DFT results

crystal & space group & measured & method & ΔH$_{f}$ [eV/atom] \\
\hline
CaGeO$_{3}$ wollastonite & P-1 & formation enthalpy -1280 kJ/mol, or -2.66 eV/atom (298 K, thermochemical tables) & r²SCAN & -2.5 \\